DFT results

Compound	Space group	System	experimental value	Theory	Result
HfWCSi	R3m	at 5 GPa	-	r2SCAN	atomic volume 14 Å^3/atom
HfTi2Al	Cmcm	-	-	r2SCAN	principal EFG component V_zz at the Hf site -6.73 ×10²¹ V/m²; asymmetry parameter of the electric field gradient at Hf 0.63; unsigned quadrupole coupling constant (QCC) of Hf 548 MHz; highest NQR transition frequency for Hf 113 MHz; principal EFG component V_zz at the Ti site -2.24 ×10²¹ V/m²; asymmetry parameter of the electric field gradient at Ti 0.48
MgGeIrO6	P-31c, #163	-	-	r2SCAN	unsigned quadrupole coupling constant (QCC) of Ge 9.49 MHz; highest NQR transition frequency for Ge 1.58 MHz; principal EFG component V_zz at the O site -6.31 ×10²¹ V/m²; asymmetry parameter of the electric field gradient at O 0.92; unsigned quadrupole coupling constant (QCC) of O 3.91 MHz; highest NQR transition frequency for O 1.05 MHz
C22H32N2O11	P1, #1	-	-	r²SCAN+rVV10	energy spacing of the two uppermost valence bands 0.01 eV
ordered Sn0.5Ge2.5C	Cmm2, #35	-	-	PET-OMat-S (machine-learned potential)	min. optical phonon freq. at Γ (imag. as negative) 78.71 cm^-1
ordered Ni3As0.5P0.5	Amm2, #38	-	-	r2SCAN	atomic volume 11 Å^3/atom
BiSb3Te6	R3m, #160	temperature: 300, bands: hse06, doping: 19	-	Boltzmann transport with scattering in proportion to the density of states (r²SCAN's bands fitted to HSE06's, with spin-orbit coupling)	Seebeck coefficient α at 300 K for 10¹⁹ cm⁻³ electron doping with relaxation time τ ∝ 1/DOS -131 uV/K; thermopower at 300 K for 10¹⁹ cm⁻³ hole doping with a scattering rate proportional to the density of states 91 uV/K
Y3Cu11	Immm	-	-	r2SCAN	Y 4d partial density of states at the Fermi level per eV per Y atom 0.92; Cu 3d partial density of states at the Fermi level per eV per Cu atom 0.090
Sr2ZnO3	Immm	-	-	r2SCAN	rigidity modulus 51.9 GPa; Young's modulus E 133 GPa; Poisson's ratio 0.28; mass density 5.35 g/cm3; bulk modulus under hydrostatic loading 99.7 GPa; A_U 0.83
MgCu6Zn6	Immm, #71	-	-	r2SCAN	spectral reflectance R(λ) at 450 nm 73 %; spectral reflectance R(λ) at 550 nm 79 %; spectral reflectance R(λ) at 633 nm 77 %; spectral reflectance R(λ) at 650 nm 77 %
NaPb2RhO6	R3, #146	-	-	r2SCAN	ε″ (interband, 0.5 eV) 10; ε″ (interband, 0.75 eV) 9.2; ε″ (interband, 1 eV) 8.7; ε″ (interband, 1.25 eV) 10; ε″ (interband, 1.5 eV) 6.7; ε″ (interband, 2 eV) 5.9
Cu2HgSnS4	I-42m, #121	substitutional Pb impurity at the Hg site (PbHg), site fraction 1/4	undoped Cu2HgSnS4 (I-42m): band gap = 0.83 eV (powder, UV/Vis/NIR diffuse reflectance)	r²SCAN0	computed maximum gap around the Fermi energy 1.536 eV; computed E_LUMO − E_HOMO 1.536 eV